Calculated properties

greenockite (cadmium(II) sulfide), at 6 gigapascals; GGA-PBE; conduction-band effective mass 0.14 mₑ [measured: CdS (P63mc) at ambient pressure: electron mass = 0.2 m_e (at Γ)]
TaTl3O4 in I-43m; DFT-LDA; conduction-band effective mass 0.46 mₑ
Rh3VGe2 in Pmn21; r²SCAN; density 9.86 g/cm³; formation energy ΔEcp relative to the most competing phases 36 meV per atom; crystal binding energy relative to isolated atoms 5.30 eV per atom; DOS at EF 0.54 per eV per atom
TaCuLi2O4 in P2/c; r²SCAN; ΔEf -2.35 eV per atom
La4PSe3 in Pm-3m; PET-OMAD-S (machine-learned potential); mean atomic volume 27.2 A^3/atom
Au2Ho in I4/mmm; GGA-PBE; density 14.76 g/cm³; formation energy ΔEcp relative to the most competing phases -81 meV per atom; DOS at EF 0.36 per eV per atom
In2PtMg3Ho3 in P-62m; r²SCAN; mean atomic volume 23.6 A^3/atom
MnLi2O2 in C2; r²SCAN+rVV10; site magnetic moment (max.) 3.61 μB; saturation magnetisation μ_0M_s 0.00 T; ferromagnetic stabilization energy relative to the lowest competing magnetic order -87 meV per magnetic atom
Sn4Sc in Cmcm, wavelength: 633, thickness: 10; GGA-PBEsol; lowest principal plasma energy 4.74 eV; intermediate principal plasma energy normalized to the largest 0.89; power reflection coefficient at 633 nm 76 %; −ε′/ε″ (633 nm) 0.97; L* value 88; CIELAB a* 3
FeLu2CF2 in Immm; r²SCAN+rVV10; net spin moment 0.00 Bohr magnetons per atom
ditin trioxide (Sn2O3) in Pmn21; r²SCAN+rVV10; ΔEf -1.70 eV per atom
ordered Mg0.5Zn0.5Se in R-3m; GGA-PBEsol (remark: doubtful: the gap is so narrow that the bands may be inverted); conduction-band effective mass 0.22 mₑ
yttrium hypocarbide (Y2C) in R-3m, at 6 gigapascals; GGA-PBEsol; room-temperature resistivity 48.0 μΩ·cm [measured: Y2C (R-3m) at ambient pressure: resistivity = 217 μΩ cm (polycrystal, 300 K)]
Na4RuIrO6 in C2; GGA-PBEsol; maximum site-projected spin moment 1.158 μB
ZnS3 in P-421m, neutral Zn vacancy; r²SCAN; ΔM_tot per vacancy 1.95 μB
NiSnB2O6 in R-3; r²SCAN+U; density 5.17 g/cm³; formation energy ΔEcp relative to the most competing phases -30 meV per atom